When NiFe2Cl6 (C2/c) is calculated with r2SCAN+U+rVV10, the atomic volume is 21 Å³/atom.
We ran r²SCAN on La3Ce2NpN6 (C2/m) and found that its atomic volume is 17 Å³/atom.
We ran r2SCAN+rVV10 on barium orthothiosilicate (Ama2) and found that its atomic volume is 28 Å³/atom.
When La3Te2S (P-3m1) is calculated with PET-OMat-S (machine-learned potential), the atomic volume is 31 Å³/atom.
We ran r²SCAN on LiBiCdF6 (P-31c) and found that its atomic volume is 14 Å³/atom.
We ran r²SCAN on Rb3PaO4 (P2/c) and found that its atomic volume is 20 Å³/atom.
We ran r²SCAN on CrMnIrGa (F-43m) and found that its atomic volume is 14 Å³/atom.
When Nb4CP2 (P-62m) is calculated with r²SCAN, the atomic volume is 15 Å³/atom.
We ran PBEsol on Ga2AlP2As (Imm2) (+2% biaxial strain in the (010) plane) and found that its atomic volume is 22 Å³/atom.
We ran r2SCAN-L on Mg3AlSc2Cd2 (Immm) and found that its atomic volume is 21 Å³/atom.
When BaPtTe (P63/mmc) is calculated with r2SCAN+rVV10, the atomic volume is 29 Å³/atom.
Measurements on FeB2 (P6/mmm) find a volume of 8.12 Å³/atom (diffraction). When iron diboride (Pnma) is calculated with PET-OMAD-S (machine-learned potential), the atomic volume is 7 Å³/atom.
We ran r²SCAN on Ta3Ni2Ga (P4/mmm) and found that its atomic volume is 15 Å³/atom.
When Sc2CrMoN5 (C2/m) is calculated with r²SCAN, the atomic volume is 11 Å³/atom.
When CsBeAs (P4/nmm) is calculated with r2SCAN+rVV10, the atomic volume is 25 Å³/atom.
Experiment gives LiIn (Fd-3m) a volume of 19.53 Å³/atom (diffraction). We ran r²SCAN on LiIn (Fd-3m) and found that its atomic volume is 20 Å³/atom.
We ran r²SCAN on CdZn3SSe3 (Cm) and found that its atomic volume is 23 Å³/atom.
When RhTi4N3 (R-3m) is calculated with r²SCAN, the atomic volume is 11 Å³/atom.
When BaSrMgAs2 (Cmc21) is calculated with r2SCAN+rVV10, the atomic volume is 30 Å³/atom.
When BaWO4 (I41/amd) is calculated with vdW-DF3-opt1, the atomic volume is 19 Å³/atom.
We ran PBEsol on ordered Hf0.75Ti0.25P (P3m1) and found that its atomic volume is 17 Å³/atom.
When In5BAs4Sb2 (P3m1) is calculated with HISS, the atomic volume is 28 Å³/atom.
We ran LDA on Pb3CdSe2Te2 (R3m) and found that its atomic volume is 36 Å³/atom.
We ran r²SCAN on Ti4Ni3Pd2 (C2/m) and found that its atomic volume is 14 Å³/atom.
When TlCuSbSe3 (P21/m) is calculated with r2SCAN+rVV10, the atomic volume is 26 Å³/atom.
When a random mixed crystal of GaxB1−xP (x = 0.967) (P63mc) is calculated with r²SCAN, the atomic volume is 20 Å³/atom.
Experiment gives LaPd2Al3 (P6/mmm) a volume of 18.51 Å³/atom (diffraction). We ran r²SCAN on LaPd2Al3 (Cmcm) and found that its atomic volume is 19 Å³/atom.
We ran PET-OMat-S (machine-learned potential) on CrNi6Sn (P4/mmm) (+2% uniaxial strain along [001]) and found that its atomic volume is 12 Å³/atom.
When PtCoSi (P4/nmm) is calculated with PBEsol, the atomic volume is 12 Å³/atom.
When BiTh2TaO8 (I-42m) is calculated with r²SCAN, the atomic volume is 14 Å³/atom.
Experimentally, C8H6Cl2Cu2N4 (P21/c) has a volume of 11.96 Å³/atom (296 K, diffraction). When C8H6Cl2Cu2N4 (P21/c) is calculated with r2SCAN+rVV10, the atomic volume is 11 Å³/atom.
When Ca2CdH6 (Fm-3m) is calculated with PBEsol, the atomic volume is 11 Å³/atom.